Calculated properties

compound, space group, system, observed, method, remark, result
molybdic oxide, "P63, no. 173", -, -, r²SCAN, -, ⟨V_Bader⟩(Mo) 9.0 Å³; ⟨V_Bader⟩(O) 13.3 Å³
YB3O6, Ibam, "B vacancy, site 4b at 0.5 0 0.25, in the growth that favours it most", -, r2SCAN with HSE06 band edges, further charges may be stable, defect formation energy with E_F halfway between the VBM and CBM 1.65 eV
Ir5Mn, "C2/m, no. 12", -, -, "r2SCAN, by a search for non-collinear orders", -, net magnetic moment (non-collinear calculation) 0.00 μB per formula unit
CuLa4LiO8, "Cmmm, no. 65", -, -, r²SCAN, -, ⟨V_Bader⟩(Li) 2.6 Å³; ⟨V_Bader⟩(La) 17.6 Å³; ⟨V_Bader⟩(Cu) 7.5 Å³; ⟨V_Bader⟩(O) 12.8 Å³
BaAg12, I4/mmm, -, -, r²SCAN, -, "CIELAB lightness L* 92; CIELAB red-green coordinate a* -1; CIELAB b* (+ yellow, − blue) 4; chroma in the CIE L*a*b* colour space 4"
InMgCl3, "P63/mmc, no. 194", -, -, AFQMC on the volume (with the RPA's size correction), -, bulk modulus K calculated with AFQMC 21.9 GPa; V_AFQMC 24.82 Å^3/atom; AFQMC volume correction -0.2 %
BiBr2F, Immm, -, -, r2SCAN+D4, -, bulk modulus B 21 GPa
BiInO3, R3c, -, -, a fit to the RPA's screening (on r2SCAN's bands), -, inverse screening length 1.36 Å⁻¹
Ga2MgBa6, "Immm, no. 71", -, -, r²SCAN, -, Ba 5d contribution to N(E_F) in states per eV per Ba atom 0.59; Ga 4s contribution to N(E_F) in states per eV per Ga atom 0.015; Ga 4p contribution to N(E_F) in states per eV per Ga atom 0.94
gallium(III) chloride, "C2/m, no. 12", -, "formation enthalpy = -525 kJ/mol (298 K, thermochemical tables)", "BEEF-vdW, with its ensemble's spread", -, ΔE_f -1.25 eV per atom
TiAgF6, "P-1, no. 2", -, -, Boltzmann equation in the hybrid HSE06, -, mean relative phonon linewidth at 300 K (HSE06) 10.8 %
Cr2AgCs3O8, "P-3m1, no. 164", -, -, r2SCAN + SOC, -, spin splitting ΔE_VB 0.00 meV; valence-band spin-splitting constant 0.00 eV Å; conduction band spin-splitting energy 0.00 meV; k-linear conduction-band spin-splitting coefficient 0.00 eV Å
In5TlBr6, "C2/m, no. 12", -, -, r2SCAN+rVV10, -, energy above the convex hull 69 meV/atom; cohesive energy 2.75 eV per atom; theoretical density 4.93 g cm⁻³; formation energy per atom including spin-orbit coupling -0.686 eV per atom
Al2Ta3Si4, "C2, no. 5", -, -, r²SCAN, -, C44 112 GPa; C55 100 GPa; C66 149 GPa; C15 -3.8 GPa; C25 -2.4 GPa; C35 5.0 GPa
PtPd3Ge4, "Pm, no. 6", -, -, r²SCAN, -, ρλ figure of merit along the worst transport axis 21.1 ×10⁻¹⁶ Ω m²
BaSc2Si3O10, P21/m, "neutral Si vacancy, site 4f at 0.3 0.55 0.71, Si-rich", -, r²SCAN, -, total moment difference (final − initial) 0.0 Bohr magnetons
Ta2V2Mo3, C2/m, -, -, r²SCAN, -, N(E_F) including spin-orbit coupling 0.83 per eV per atom
Au2PtPd9, "P4/mmm, no. 123", -, -, r2SCAN + SOC, -, Au orbital moment for magnetization along the c axis 0.025 Bohr magnetons; m_orb(Au) for M ∥ a 0.025 Bohr magnetons
Al3FeY2, "P63/mmc, no. 194", -, -, r²SCAN, -, "Drude plasma energy ħΩ_p 2.11 eV; rms Fermi velocity ⟨v_F²⟩^(1/2) 2.21 ×10⁵ m/s; λ × ρ_0 27.0 ×10⁻¹⁶ Ω m²; ħω_p,min 2.00 eV; largest principal plasma frequency 2.33 eV; figure of merit ρλ along the optimal transport axis 20.1 ×10⁻¹⁶ Ω m²"
HfF4, I41/amd, -, -, HSE, -, computed direct band gap 9.07 eV; computed band gap with SOC 9.05 eV; computed direct band gap with SOC 9.06 eV
Mg2Cd3TeS4, I-4m2, "Te on S's site, site 4f at 0 0.5 0.64, in the growth that favours it most", -, r2SCAN+rVV10 with HSE06 band edges, -, defect formation energy with E_F halfway between the VBM and CBM 0.49 eV
TiRb4O4, "P-1, no. 2", -, -, r²SCAN, -, n(Rb 4p) per atom summed over filled states 6.0; occupied Rb 4p band center relative to the valence band maximum -10.00 eV; n(Ti 3d) per atom summed over filled states 2.2; occupied Ti 3d band center relative to the valence band maximum -1.63 eV; n(O 2p) per atom summed over filled states 5.2; occupied O 2p band center relative to the valence band maximum -1.04 eV
ordered MgSe0.8S0.2, "Immm, no. 71", "neutral S monovacancy (V_S), sulfur chemical potential at its upper limit", -, r²SCAN, -, unrelaxed defect formation energy 4.82 eV; total moment difference (final − initial) 0.0 Bohr magnetons
MgZnSe2, P3m1, electrons, -, HSE06 + SOC, -, largest ratio of power factor to scattering time at 300 K 1.5 ×10¹⁰ W/(m K² s); largest ratio of power factor to scattering time at 600 K 8.6 ×10¹⁰ W/(m K² s); largest ratio of power factor to scattering time at 900 K 26 ×10¹⁰ W/(m K² s)
KFeTeO6, P312, -, -, r2SCAN+U, -, local magnetic moment on Fe 2.76 Bohr magnetons
Mo4ZrNb, "F-43m, no. 216", -, -, GGA-PBEsol, -, mean atomic volume 17.3 Å^3/atom
Mn9LaSi4, "I4/mcm, no. 140", -, -, r²SCAN, -, La 5d contribution to N(E_F) in states per eV per La atom 0.58; La 4f contribution to N(E_F) in states per eV per La atom 0.084; Mn 3d contribution to N(E_F) in states per eV per Mn atom 0.73; Si 3p contribution to N(E_F) in states per eV per Si atom 0.21
monoclinic zirconium oxide, -, -, -, r²SCAN, -, elastic stiffness c44 86.4 GPa; elastic stiffness c66 130 GPa
fcc elemental rubidium, -, -, -, r²SCAN, -, luminous transmittance of a 10 nm thick film 94 %; average interband dielectric loss factor ε″ over the 800–2500 nm band 0.17
Np2HgBr6, "P-31m, no. 162", -, -, r2SCAN+rVV10, -, energy above the convex hull 172 meV/atom; cohesive energy 3.73 eV per atom; theoretical density 5.34 g cm⁻³; formation energy per atom including spin-orbit coupling -1.500 eV per atom
ordered BaTe0.5S0.5, "Pmmn, no. 59", -, -, r2SCAN+rVV10, -, mean atomic volume 37.8 Å^3/atom
majindeite (Mo3Mg2O8), -, Mo monovacancy (V_Mo), -, HSE, -, double donor level (+2/+1) above E_v 0.73 eV; double donor level (+2/+1) below E_c 2.25 eV; donor level (+1/0) above E_v 1.12 eV; donor level (+1/0) below E_c 1.86 eV; acceptor level (0/−1) above E_v 1.75 eV; acceptor level (0/−1) below E_c 1.23 eV